Simulation summary

AgAl (space group P-3m1, trigonal) by PBEsol → entropy at 298.15 K 71.18 J/(mol K)
Ru by PBEsol → lowest optical phonon frequency at Γ (imaginary shown as negative) 201.5 1/cm, direction-averaged CLTE at room temperature 5.835 ppm/°C, linear thermal expansivity normal to the c-axis at room temperature 5.262 ppm/°C, linear thermal expansivity along c at room temperature 6.981 ppm/°C, thermodynamic Grüneisen parameter γth at room temperature 2.091, isobaric heat capacity at room temperature 23.78 J/(mol K); vs expt.: linear thermal expansion coefficient 6.4 10⁻⁶/K (hcp), linear thermal expansion coefficient 6.7 10⁻⁶/K (hcp, in the basal plane, 300 K), linear thermal expansion coefficient 8.63 10⁻⁶/K (hexagonal, along c, 298 K), heat capacity 23.3 J/(mol K) (hcp, 293 K)
NiSi2P3 (space group Imm2) by r2SCAN, quasi-harmonic to first order, at constant pressure, with the electrons' part, if any → CP (r²SCAN, T = 300 K) 123.6 J/(mol K)
L12 ScAl3, external pressure of 5 GPa by PBEsol → lowest optical phonon frequency at Γ (imaginary shown as negative) 261.5 1/cm, direction-averaged CLTE at room temperature 9.965 ppm/°C, thermodynamic Grüneisen parameter γth at room temperature 1.470, isobaric heat capacity at room temperature 89.00 J/(mol K), entropy at 298.15 K 86.96 J/(mol K); vs expt.: ScAl3 (Pm-3m) at ambient pressure: linear thermal expansion coefficient 16 10⁻⁶/K (polycrystal, 298 to 1173 K, push-rod dilatometry)
TiMoH3 (space group P4/nmm, tetragonal), element: H by a learned potential, harmonic, on a structure that the potential relaxed and DFT didn't → upper-to-lower edge frequency ratio of the lowest phonon band gap (machine-learning potential, 1 if no gap) 3.58, zero-point energy from a machine-learned potential 158.0 meV per atom, harmonic lattice entropy at 298 K from ML force field phonons 58.0 J/(mol K), H-projected average phonon frequency ⟨ω⟩ (ML potential) 1277 1/cm, rms displacement of H along one axis at 298 K from a machine-learned potential 0.126 angstrom
BaSrO2 (space group P63/mmc, hexagonal) by a learned potential, harmonic, on a structure that the potential relaxed and DFT didn't → upper-to-lower edge frequency ratio of the lowest phonon band gap (machine-learning potential, 1 if no gap) 1, zero-point energy from a machine-learned potential 38.4 meV per atom, harmonic lattice entropy at 298 K from ML force field phonons 118.4 J/(mol K)
GdPdAs (space group R3m, rhombohedral) by PET-OMat, harmonic, on a structure that the potential relaxed and DFT didn't → upper-to-lower edge frequency ratio of the lowest phonon band gap (machine-learning potential, 1 if no gap) 1.1, zero-point energy from a machine-learned potential 21.6 meV per atom, harmonic lattice entropy at 298 K from ML force field phonons 127.8 J/(mol K)
Zn17V6O32 (space group P-1, triclinic) by a learned potential, quasi-harmonic to first order, at constant pressure, on a structure that the potential relaxed and DFT didn't → heat capacity at constant pressure at 300 K by a learned potential 1089 J/(mol K)
B11 TiAg by PET-OMAD-S (machine-learned potential) → lowest optical phonon frequency at Γ (imaginary shown as negative) 92.03 1/cm, direction-averaged CLTE at room temperature 13.88 ppm/°C, thermodynamic Grüneisen parameter γth at room temperature 1.950, isobaric heat capacity at room temperature 48.28 J/(mol K), entropy at 298.15 K 68.68 J/(mol K)
Ho2BeO3(CO3) (space group R32, rhombohedral) by PBEsol, quasi-harmonic to first order, at constant pressure → molar heat capacity Cp at room temperature using the PBEsol functional 169 J/(mol K)
Na2SrHgSb2 (space group Pmc21, orthorhombic), element: Hg by PBEsol, harmonic → ratio of upper to lower edge frequency of the lowest phonon band gap (PBEsol, 1 if no gap) 1.09, PBEsol zero-point energy 18.8 meV per atom, vibrational entropy at 298 K (PBEsol) 276.6 J/(mol K), PBEsol mercury phonon band center 57 1/cm, mercury mean force constant ⟨F⟩ calculated with PBEsol 50 N/m, 1D u_rms (Hg, 0 K, PBEsol) 0.0435 angstrom
Be2(BO3)(ClO2) (space group C2) by PBEsol, harmonic, at constant volume → constant-volume heat capacity at 298 K (PBEsol, harmonic approximation) 130.5 J/(mol K)
löllingite-type RuAs2 by PET-OMAD-S (machine-learned potential) → lowest optical phonon frequency at Γ (imaginary shown as negative) 121.7 1/cm, direction-averaged CLTE at room temperature 8.183 ppm/°C, thermodynamic Grüneisen parameter γth at room temperature 1.556, isobaric heat capacity at room temperature 69.72 J/(mol K), entropy at 298.15 K 84.51 J/(mol K)
NbReSi (space group P-62m, hexagonal) by a learned potential, harmonic, on a structure that the potential relaxed and DFT didn't → upper-to-lower edge frequency ratio of the lowest phonon band gap (machine-learning potential, 1 if no gap) 1.49, zero-point energy from a machine-learned potential 43.2 meV per atom, harmonic lattice entropy at 298 K from ML force field phonons 82.2 J/(mol K)
Sm2GeMoO8 (space group I-4m2, tetragonal) by a learned potential, quasi-harmonic to first order, at constant pressure, on a structure that the potential relaxed and DFT didn't → heat capacity at constant pressure at 300 K by a learned potential 229 J/(mol K)
BaBiTeS2 (space group C2, monoclinic) by a learned potential, harmonic, at constant volume, on a structure that the potential relaxed and DFT didn't → harmonic heat capacity at 298 K by a learned potential 119.0 J/(mol K)
TaSiSb (space group P4/nmm, tetragonal), element: Sb by PBEsol, harmonic → ratio of upper to lower edge frequency of the lowest phonon band gap (PBEsol, 1 if no gap) 1.03, PBEsol zero-point energy 38.3 meV per atom, vibrational entropy at 298 K (PBEsol) 86.7 J/(mol K), PBEsol antimony phonon band center 153 1/cm, antimony mean force constant ⟨F⟩ calculated with PBEsol 180 N/m, 1D u_rms (Sb, 0 K, PBEsol) 0.0317 angstrom
tetragonal BiOI by r2SCAN+rVV10, harmonic, at constant volume → harmonic heat capacity CV at 298 K (r2SCAN) 68.7 J/(mol K)
Rb2PtP2 (space group Cmcm, orthorhombic), element: Rb by r2SCAN+rVV10, harmonic, at constant volume → harmonic heat capacity CV at 298 K (r2SCAN) 117.0 J/(mol K)
ZrTi3H4 (space group Pmmm, orthorhombic), element: H by a learned potential, harmonic, on a structure that the potential relaxed and DFT didn't → upper-to-lower edge frequency ratio of the lowest phonon band gap (machine-learning potential, 1 if no gap) 3.32, zero-point energy from a machine-learned potential 141.2 meV per atom, harmonic lattice entropy at 298 K from ML force field phonons 121.6 J/(mol K), H-projected average phonon frequency ⟨ω⟩ (ML potential) 1322 1/cm, rms displacement of H along one axis at 298 K from a machine-learned potential 0.128 angstrom
matlockite-type BaFCl (space group P4/nmm, tetragonal), external pressure of 1.5 GPa by PBEsol → lowest optical phonon frequency at Γ (imaginary shown as negative) 81.72 1/cm, direction-averaged CLTE at room temperature 18.42 ppm/°C, linear thermal expansivity normal to the c-axis at room temperature 22.03 ppm/°C, linear thermal expansivity along c at room temperature 11.20 ppm/°C, thermodynamic Grüneisen parameter γth at room temperature 1.725, isobaric heat capacity at room temperature 72.57 J/(mol K)
chalcopyrite LiGaTe2 (space group I-42d), at 1 GPa by PET-OMAD-S (machine-learned potential) → lowest optical phonon frequency at Γ (imaginary shown as negative) 43.07 1/cm, direction-averaged CLTE at room temperature 13.15 ppm/°C, thermodynamic Grüneisen parameter γth at room temperature 0.971, isobaric heat capacity at room temperature 93.20 J/(mol K), entropy at 298.15 K 151.04 J/(mol K); vs expt.: LiGaTe2 (chalcopyrite, I-42d) at ambient pressure: linear thermal expansion coefficient 9.8 10⁻⁶/K (303 to 563 K, variable-temperature powder XRD)
Li7CuFe2O10 (space group C2) by PET-OMat, harmonic, at constant volume, on a structure that the potential relaxed and DFT didn't → harmonic heat capacity at 298 K by a learned potential 394 J/(mol K)
Cs2PaUO6 (space group Fm-3m, cubic) by harmonic phonons (r2SCAN+U, with PBE+U's Born charges) → r2SCAN+U ZPE 43.3 meV per atom, r2SCAN+U vibrational entropy S_vib at 298 K 280 J/(mol K), CV at 298 K (harmonic, r²SCAN+U) 220 J/(mol K)
KSrCoF6 (space group P-1) by a learned potential, harmonic, at constant volume, on a structure that the potential relaxed and DFT didn't → harmonic heat capacity at 298 K by a learned potential 190.8 J/(mol K)
Li2MgH4 (space group I4/mmm, tetragonal) by a learned potential, harmonic, at constant volume, on a structure that the potential relaxed and DFT didn't → harmonic heat capacity at 298 K by a learned potential 89.6 J/(mol K)
MgLiBi (space group F-43m, cubic) by PET-OMAD-S (machine-learned potential) → lowest optical phonon frequency at Γ (imaginary shown as negative) 119.9 1/cm, direction-averaged CLTE at room temperature 37.81 ppm/°C, thermodynamic Grüneisen parameter γth at room temperature 2.634, isobaric heat capacity at room temperature 74.34 J/(mol K), entropy at 298.15 K 110.73 J/(mol K)
Na3VO4 (space group P21, monoclinic) by a learned potential, harmonic, on a structure that the potential relaxed and DFT didn't → upper-to-lower edge frequency ratio of the lowest phonon band gap (machine-learning potential, 1 if no gap) 1.1, zero-point energy from a machine-learned potential 61.4 meV per atom, harmonic lattice entropy at 298 K from ML force field phonons 184.0 J/(mol K); vs expt.: Na3VO4 (phase not stated): standard entropy 190 J/(mol K) (298 K)
Na5GeP3O12 (space group R32, rhombohedral) by PET-MAD, harmonic, at constant volume, on a structure that the potential relaxed and DFT didn't → harmonic heat capacity at 298 K by a learned potential 370 J/(mol K)
ottemannite Sn2S3 (space group Pnma), temperature: 300 by self-consistent phonons (a learned potential corrected by r2SCAN+rVV10, on DFT's structure as the potential relaxed it when warm) → SCPH vibrational entropy S_vib at room temperature (r2SCAN-corrected potential) 166.0 J/(mol K), dynamical stabilization temperature (SCPH, r2SCAN-corrected potential) 0.0 K
Rb2LiGaF6 (space group Fm-3m, cubic) by a learned potential, harmonic, at constant volume, on a structure that the potential relaxed and DFT didn't → harmonic heat capacity at 298 K by a learned potential 218 J/(mol K)
LiAgBr2 (space group R-3m, rhombohedral), temperature: 300 by self-consistent phonons (a learned potential corrected by r2SCAN, on DFT's structure as the potential relaxed it when warm) → static ω_min in the supercell (SCPH, r2SCAN-corrected ML potential, T = 300 K) 28 1/cm, static frequency of the softest cell-doubling mode at room temperature (SCPH, r2SCAN-corrected potential) 28 1/cm, static frequency of the lowest Γ-point optical phonon at room temperature from SCPH with an r2SCAN-corrected potential 45 1/cm, SCPH anharmonicity score at room temperature for the structure relaxed by an r2SCAN-corrected machine-learned interatomic potential 0.51, vibrational free energy at room temperature from SCPH with an r2SCAN-corrected potential -61.5 meV per atom, SCPH vibrational entropy S_vib at room temperature (r2SCAN-corrected potential) 179.6 J/(mol K)